When CuNpSe₃Tl in Cmcm, #63 is calculated with r2SCAN+rVV10, the electron density of states mass is 4.5 m_e, the effective density of conduction states at 300 K is 2.4e+20 per cm³, the distance to the next conduction band of its spin is 0.00 eV, the hole mass is 1.1 m_e, the hole density of states mass is 1.0 m_e and the effective density of valence states at 300 K is 2.6e+19 per cm³. When ordered Mg₀.₂₅Zn₀.₇₅Se in I4̄2m, #121 (T = 300 K) is calculated with r2SCAN meta-GGA, the frequency below which heat is carried (50%) is 40 cm-1 and the frequency below which heat is carried (90%) is 89 cm-1. We ran HSE03 on CHfN₂Ti₆Zr₂ in Cm, #8 and found that its theoretical band gap is 0.00 eV. When La₄Pt₃Sn in Pmm2, #25 is calculated with r2SCAN meta-GGA (remark: metallic, and in good metals electrons carry most of the heat), the bulk over shear modulus is 3.65, the longitudinal sound speed is 3.33 km/s, the transverse sound speed is 1.49 km/s, the mean sound speed is 1.68 km/s, the Debye temperature is 167 K and the minimum lattice thermal conductivity is 0.39 W/(m K). When AgF₅Pt in C2/c, #15 is calculated with r2SCAN + SOC (remark: The undoped crystal's own electrons and holes change the coefficient by 10 μV/K or more up to 10²⁰ per cm³ at 600 K and up to 10²¹ at 900 K, and the second set's often at heavier doping and lower temperature too. Those values, of which some even have their sign reversed, hang on the gap, and on giving electrons and holes the same relaxation time. r2SCAN usually makes a gap too narrow. HSE06 gives these bands a gap of 1.82 eV; The holes are so heavy that they may hop rather than move in bands, which the calculation assumes), the undoped Seebeck coefficient (best conducting, 300 K) is -962 μV/K, the undoped Seebeck coefficient (best conducting, 600 K) is -562 μV/K, the undoped Seebeck coefficient (best conducting, 900 K) is -410 μV/K, the undoped Seebeck coefficient (second, 300 K) is 934 μV/K, the undoped Seebeck coefficient (second, 600 K) is 518 μV/K and the undoped Seebeck coefficient (second, 900 K) is 369 μV/K. When Ru3Pt on amorphous HfO2 is calculated with r2SCAN meta-GGA (remark: a learned potential made the glass), the work function of the parted electrode is 4.731 eV and the unrelaxed work of separation is 1.904 J/m². We ran r2SCAN meta-GGA on TiW2 in Fmmm and found that its permittivity at 633 nm (ε1) is -1.1 and its permittivity at 633 nm (ε2) is 23. We ran r2SCAN meta-GGA on AuCuMg₃Y₃Zn in P6̄, #174 and found that its electrons per atom (filled shells, Y 4d) is 2.4, its band centre from the Fermi level (filled shells, Y 4d) is -1.64 eV, its electrons per atom (filled shells, Cu 3d) is 9.8, its band centre from the Fermi level (filled shells, Cu 3d) is -3.09 eV, its electrons per atom (filled shells, Au 5d) is 9.6 and its band centre from the Fermi level (filled shells, Au 5d) is -5.18 eV. We ran phonons at Γ and the response to a field (r2SCAN+rVV10) on BaTe₃Zr in Pnma, #62 (temperature: 600, bands: hse06, carriers: electrons, doping: 19) and found that its static permittivity, as AMSET was given it is 90.9 and its polar phonon's effective energy is 18 meV. We ran r2SCAN+rVV10 on Ba₃Bi₄Sn₄ in Immm, #71 and found that its nearest neighbours (Sn–Bi) is 2.98 Å and its nearest neighbours (Ba–Bi) is 3.68 Å. We ran r2SCAN+rVV10 with HSE06 band edges on trigonal SrSb₂O₆ (101̄1) grown on tetragonal Bi₂O₂Se (112) and found that its valence offset (film less substrate) is -2.62 eV and its conduction offset (film less substrate) is 1.29 eV. When Au₂MgMn in Fm3̄m, #225 is calculated with r2SCAN meta-GGA, the shear modulus is 33.8 GPa, the Young's modulus is 91.6 GPa, the Poisson ratio is 0.36, the density is 11.6 g/cm³, the hydrostatic bulk modulus is 106 GPa and the universal anisotropy index is 4.0. When antimony triselenide in P2₁/m, #11 (temperature: 600, bands: hse06, carriers: electrons, doping: 19) is calculated with r2SCAN's bands fitted to HSE06's (with spin-orbit coupling), the band gap of the bands used, in HSE06 with spin-orbit coupling is 0.58 eV. We ran r2SCAN meta-GGA on Ba₂LuO₆Tc in Fm3̄m, #225 and found that its formation energy is -2.91 eV per atom. We ran GGA-PBEsol on tetragonal SrSnO3 in I4/mcm and found that its volume is 13.3 Å³ per atom. Experimentally, SrSnO3 (Pnma) has a volume of 13.13 Å³/atom (diffraction). When CrSiTa in Pnma, #62 is calculated with r2SCAN meta-GGA, the resistivity times mean free path along worst axis is 60.1 ×10⁻¹⁶ Ω m². We ran r2SCAN + SOC on holes in AuNa₃O₂ in P4₂/mnm, #136 (remark: The holes are so heavy that they may hop rather than move in bands, which the calculation assumes) and found that its highest power factor over relaxation time (300 K) is 3.2 ×10¹⁰ W/(m K² s), its highest power factor over relaxation time (600 K) is 3.5 ×10¹⁰ W/(m K² s) and its highest power factor over relaxation time (900 K) is 3.4 ×10¹⁰ W/(m K² s). When In₂NiZr₃ in P3̄m1, #164 is calculated with DFT-LDA, the density of states within about 0.2 eV of the Fermi level is 1.058 states/eV per atom and the largest spin moment on one atom is 0.000 μB. We ran r2SCAN with HSE06 band edges on the point defect La_Ba in Ba₂LiN₄Re in P2₁/m, #11 (Wyckoff 2e, x = 0.76, y = 0.25, z = 0.95) (remark: further charges may be stable) and found that its transition level below conduction band (+1/0) is 0.05 eV. We ran r2SCAN meta-GGA on Y3Ge2Si2 in C2/m and found that its elastic constant (C44) is 72.4 GPa, its elastic constant (C55) is 34.7 GPa, its elastic constant (C66) is 51.8 GPa, its elastic constant (C15) is 20.3 GPa, its elastic constant (C25) is -0.4 GPa and its elastic constant (C35) is 21.3 GPa. We ran PBEsol+D3(BJ) on Ga2AlAs3 in I-4m2 (+2% biaxial strain in the (001) plane, other dimensions held) and found that its energy relative to the unstrained cell is 9.093 meV/atom and its mean in-plane stress, positive in tension is 3.146 GPa. When Au₂LaO₄ in C2/c, #15 is calculated with r2SCAN meta-GGA, the bulk modulus is 143 GPa. When Sc3GaO in Cmcm is calculated with r2SCAN meta-GGA, the elastic constant (C44) is 85.0 GPa, the elastic constant (C55) is 80.4 GPa and the elastic constant (C66) is 85.5 GPa. We ran r2SCAN+rVV10 on the (101) face of CuInS₄Sn in Imma, #74 and found that its surface energy is 0.65 J/m². When tin carbide in P6₃mc, #186 (uniaxially strained by +0.8% along [112̄0]) is calculated with r2SCAN meta-GGA, the electron effective mass is 0.09 electron masses. We ran r2SCAN+rVV10 on As₃GaIn₂ in I4̄m2, #119 and found that its quadrupole coupling size (Ga) is 7.61 MHz and its highest NQR line (Ga) is 3.80 MHz. We ran HSE06 hybrid DFT on the (001) surface of HfZr3O8 in I-42m (ending in 2 O over 2 Zr, from the bulk band edges) and found that its surface electron affinity is 3.10 eV. We ran r2SCAN meta-GGA on AgSSc₂ in Cmcm, #63 and found that its interband ε2 (0.5 eV) is 81, its interband ε2 (0.75 eV) is 38, its interband ε2 (1 eV) is 24, its interband ε2 (1.25 eV) is 19, its interband ε2 (1.5 eV) is 16 and its interband ε2 (2 eV) is 8.0. When Bi6CoO8(SO4)2 in C2 is calculated with r2SCAN+U, the mean on site force constant (Bi) is 214 N/m, the mean on site force constant (Co) is 181 N/m, the mean on site force constant (S) is 1164 N/m and the mean on site force constant (O) is 250 N/m. We ran r2SCAN meta-GGA on ZrMnAs2 in P4/nmm (remark: metallic, and in good metals electrons carry most of the heat) and found that its bulk over shear modulus is 1.79, its longitudinal sound speed is 5.21 km/s, its transverse sound speed is 2.95 km/s, its mean sound speed is 3.28 km/s, its Debye temperature is 376 K and its minimum lattice thermal conductivity is 0.92 W/(m K). We ran r2SCAN meta-GGA on CuIrS₄Sn in Imma, #74 (T = 300 K) and found that its frequency below which heat is carried in 100 nm grains (50%) is 61 cm-1 and its frequency below which heat is carried in 100 nm grains (90%) is 150 cm-1. When BaIrO₄Rb₂ in P4̄m2, #115 is calculated with HSE06 hybrid DFT, the formation energy is -1.54 eV per atom.